Calculated properties

According to r2SCAN with HSE06 band edges, the Mg_Sc defect in Sr2ScSbO6 in P21/c (under the most favorable growth conditions for the defect) has a defect formation energy at mid-gap of -1.15 eV. At the HSE06 with spin–orbit coupling level, IrBiAs in P21/c shows an undoped conductivity-to-relaxation-time ratio in the third most conductive principal direction at 300 K of 0.0013 ×10¹⁸ per Ω m s, an undoped conductivity-to-relaxation-time ratio in the third most conductive principal direction at 600 K of 0.11 ×10¹⁸ per Ω m s and an undoped conductivity-to-relaxation-time ratio in the third most conductive principal direction at 900 K of 0.67 ×10¹⁸ per Ω m s. At the r²SCAN level, Ca2Au5Ge3 in Ibam shows a calculated band-gap energy (incl. SOC) of 0.00 eV. At the r²SCAN level, Ca2TiSn2O8 in C2/m (at 600 K) shows a κ_L ∥ a (within one 100 nm grain) of 2.1 W/mK, a grain-interior phonon thermal conductivity parallel to b at 100 nm grain size of 3.4 W/mK and an intragrain lattice thermal conductivity along c for a grain size of 100 nm of 3.0 W/mK. According to PBE0, SrMgF4 in P21 has a mean atomic volume of 13 Å^3/atom. When SrMgF4 (P21) is measured, the volume is 13.31 Å³/atom (298 K, diffraction). At the HSE06 with spin–orbit coupling level, mobile electrons in LaY3O6 in Ia-3 shows a Seebeck coefficient S at T = 600 K and doping concentration 1e+18 cm⁻³ of -514 μV K⁻¹, a Seebeck coefficient S at T = 600 K and doping concentration 1e+19 cm⁻³ of -319 μV K⁻¹, a Seebeck coefficient S at T = 600 K and doping concentration 1e+20 cm⁻³ of -149 μV K⁻¹ and a Seebeck coefficient S at T = 600 K and doping concentration 1e+21 cm⁻³ of -58 μV K⁻¹. According to GGA-PBEsol, Ga5Al3P5As3 in P3m1 (remark: without LO-TO splitting) has a highest phonon wavenumber at q = 0 (without LO–TO splitting) of 446 cm-1. At the WC level, Co3Si2 in P-3m1 shows an electronic DOS in a window of about ±0.4 eV centered on the Fermi energy of 0.528 states/eV per atom. According to r2SCAN+rVV10, MgInF3 in C2/m has an average on-site IFC (Mg) of 213 N/m, an average on-site IFC (In) of 56 N/m and an average on-site IFC (F) of 104 N/m. At the r2SCAN+rVV10 level, Te2O3F2 in P-1 shows an effective mass of electrons in the layer plane of 0.95 m_0, a density-of-states mass of conduction electrons of 1.5 m_0, an effective conduction band density of states (300 K) of 4.6e+19 cm⁻³, a splitting between the lowest and second-lowest conduction bands of 0.38 eV, a hole eff. mass of 1.8 m_0 and an in-plane effective mass of holes of 1.6 m_0. According to r2SCAN-L, NiBiNO in P4/nmm (at 12 GPa) has an electronic DOS in a window of about ±0.2 eV centered on the Fermi energy of 0.235 states/eV per atom. According to HSE, FrRbVS3 in C2/m has a calculated energy band gap of 2.0 eV. According to r²SCAN, BaZnSn in P-6m2 has a mean atomic volume of 32 Å^3/atom. In experiments on BaZnSn (P63/mmc), the volume is 31.37 Å³/atom (diffraction). According to r²SCAN, YPtSb in F-43m has a mean Bader charge on yttrium atoms of 1.76 e, a mean Bader charge on platinum atoms of -1.50 e and a mean Bader charge on antimony atoms of -0.27 e. According to r²SCAN, Cu2CdSiTe2S2 in Fmm2 has a shear modulus of 25.1 GPa, an elastic modulus (E) of 66.3 GPa, a Poisson's ratio ν of 0.32, a calculated density of 5.23 g/cm^3, a K of 62.5 GPa and a universal anisotropic index of 0.83. At the r2SCAN+rVV10 level, In2Ga7AlAs10 in P1 shows an energy relative to the most stable decomposition products of 17 meV atom⁻¹. According to HSE, F on Se's site in AgCuGa2Se4 in I-4 has a transition level ε(1+/1−) measured from the VBM of 1.17 eV and a transition level ε(1+/1−) measured down from the CBM of 0.13 eV. At the r2SCAN+rVV10 with HSE06 band edges level, Ag vacancy in AgAuCl4 in C2/c (remark: further charges may be stable) shows a FWHM at 300 K of the luminescence from electron capture by a centre of charge 0 of 0.32 eV. At the r2SCAN+rVV10 level, NbPOCl8 in Pnma shows an occupation n_3p per Cl atom of 5.2 and a band center ε_3p − E_VBM of occupied Cl states of -1.94 eV. According to r2SCAN+rVV10, Y4N2Te3 in P21/c has a mean atomic volume of 26 Å^3/atom. According to r²SCAN, Nb3Fe in Pm-3n has a highest spin moment in any atom-centred sphere of 2.52 μB and a total energy of the lowest non-AM ordering minus that of the lowest AM ordering of -258 meV per magnetic atom. According to r²SCAN, LiCuO in I4/mmm has a Fröhlich coupling constant for electrons of 0.64, a binding energy of the large electron polaron of 43.4 meV, an effective mass of the large electron polaron of 0.684 m_0, a Fröhlich hole–LO-phonon coupling constant α of 1.41 and a binding energy of the large hole polaron of 96.6 meV. At the HSE06 with spin–orbit coupling level, holes in ZnAlON in Pmc21 shows a (S²σ/τ)_max at T = 300 K of 17 ×10¹⁰ W/(m K² s), a (S²σ/τ)_max at T = 600 K of 38 ×10¹⁰ W/(m K² s) and a (S²σ/τ)_max at T = 900 K of 65 ×10¹⁰ W/(m K² s). At the r²SCAN level, Sc2Hf3N4 in P-3m1 shows an E_form of -1.9 eV atom⁻¹.